Crystal  Space group  Method  Result  lab value
LaY<sub>2</sub>GaO<sub>6</sub>  P2<sub>1</sub>, No. 4  HSE06 hybrid DFT  calculated smallest direct gap 6.29 eV  -
hydrogen silsesquioxane (H<sub>2</sub>Si<sub>2</sub>O<sub>3</sub>)  P6mm, No. 183  HSE06 hybrid DFT  calculated smallest direct gap 8.11 eV  -
AgBi<sub>2</sub>Se<sub>3</sub>Cl  P2<sub>1</sub>/m, No. 11  r2SCAN+rVV10  calculated smallest direct gap 1.28 eV  -
rock-salt magnesium selenide  Fm-3m, No. 225  HSE06 hybrid DFT  calculated smallest direct gap 3.59 eV  MgSe (zinc blende, F-43m): band gap = 4.05 eV (300 K)
InAlSe3  R3m  HSE06 hybrid DFT  calculated smallest direct gap 1.84 eV  -
rhombohedral potassium iodate  -  HSE06 hybrid DFT  calculated smallest direct gap 3.63 eV; calculated band gap with SOC 3.44 eV  KIO3 (P1): optical gap = 4.02 eV (single crystal, 298 K, optical absorption edge)
orthorhombic lithium magnesium nitride  -  HSE06 hybrid DFT  calculated smallest direct gap 3.48 eV  LiMgN (alloy, Fm-3m): band gap = 3.2 eV (photoacoustic spectroscopy)
lithium metaborate (LiBO<sub>2</sub>)  R-3m, No. 166  HSE06 hybrid DFT  calculated smallest direct gap 6.32 eV; density ρ 1.97 g cm⁻³; E<sub>hull</sub> (compound itself excluded from the hull) 276 meV atom⁻¹  LiBO2 (P21/c): optical gap = 7.56 eV (vacuum-UV transmission cutoff); LiBO2 (phase not stated): density = 2.18 g/cm³ (298 K, monoclinic)
monoclinic lanthanum nickel manganite  -  r2SCAN+U  calculated smallest direct gap 2.36 eV  -
mercurous chloride (HgCl)  P2<sub>1</sub>/c, No. 14  r2SCAN+rVV10  calculated smallest direct gap 2.94 eV  -
Sr2BeSb2  Ibam  HSE06 hybrid DFT  calculated smallest direct gap 1.20 eV  -
RBBF (RbBe<sub>2</sub>(BO<sub>3</sub>)F<sub>2</sub>)  R-3c, No. 167  r2SCAN meta-GGA  calculated smallest direct gap 6.75 eV  RbBe2(BO3)F2 (R32): optical gap = 8.18 eV (UV absorption edge)
NaMoO3(OH)·H2O  P21  HSE06 hybrid DFT  calculated smallest direct gap 3.78 eV  -
CuCr2O4  I41/amd  r2SCAN+U  calculated smallest direct gap 0.27 eV  -
Lu<sub>3</sub>CuBS<sub>6</sub>Cl  P6<sub>3</sub>mc, No. 186  r2SCANh  calculated smallest direct gap 2.60 eV; density ρ 5.70 g cm⁻³; E<sub>hull</sub> (compound itself excluded from the hull) 82 meV atom⁻¹  -
HgCd<sub>2</sub>Cl<sub>6</sub>  C2/m, No. 12  HSE06 hybrid DFT  calculated smallest direct gap 4.11 eV  -
KBaSb  F-43m, No. 216  HSE06 hybrid DFT  calculated smallest direct gap 1.95 eV  -
barium tellurite (BaTeO<sub>3</sub>)  R3m, No. 160  HSE06 hybrid DFT  calculated smallest direct gap 2.22 eV  BaTeO3 (P21/m): smallest direct gap = 3.8 eV (powder, diffuse reflectance)
BaAg2SnS4  I-42m  HSE06 hybrid DFT  calculated smallest direct gap 2.37 eV; density ρ 4.91 g cm⁻³  BaAg2SnS4 (orthorhombic, I222): density = 4.99 g/cm³ (single crystal, X-ray density)
tungsten trioxide (WO<sub>3</sub>)  P31m, No. 157  HSE06 hybrid DFT  calculated smallest direct gap 4.29 eV  WO3 (P21/c): smallest direct gap = 3.5 eV (direct optical gap, photoelectrochemical)
Fr2CeI4Br2  I4/mmm  HSE06 hybrid DFT  calculated smallest direct gap 1.91 eV  -
BiAlO<sub>3</sub>  Cm, No. 8  HSE06 hybrid DFT  calculated smallest direct gap 3.59 eV  -
Pb<sub>2</sub>BiBrCl<sub>6</sub>  Immm, No. 71  HSE06 hybrid DFT  calculated smallest direct gap 3.11 eV  -
NiCr2Se2S2  C2/m  HSE06 hybrid DFT  calculated smallest direct gap 1.73 eV  -